Calculated properties

Q: What does GGA-PBEsol give for TiTaNb2 in F-43m?
A: The atomic volume is 17.2 Å³ per atom.

Task: estimate the r²SCAN result for orthorhombic MgZr3PdPt2In2 in Amm2.
Answer: atomic volume 19.3 Å³ per atom

Task: estimate the r²SCAN result for tetragonal ZrCo2SiB in I4mm.
Answer: atomic volume 11.7 Å³ per atom

Q: What does r²SCAN give for rhombohedral CaPd4ZnSn2 in R-3m?
A: The atomic volume is 18.3 Å³ per atom.

Q: What does r²SCAN give for trigonal KLiRuF6 in P312?
A: The atomic volume is 15.2 Å³ per atom.

Task: estimate the r²SCAN result for orthorhombic CoPt in Pmma.
Answer: atomic volume 13.4 Å³ per atom
Experiment gives CoPt (P4/mmm) a volume of 13.34 Å³/atom (diffraction).

Task: estimate the GGA-PBEsol result for hexagonal CuCoS2 in P6_3/mmc.
Answer: atomic volume 15.5 Å³ per atom

Task: estimate the r2SCAN+rVV10 result for monoclinic TlHg3Se2 in C2/m.
Answer: atomic volume 27.5 Å³ per atom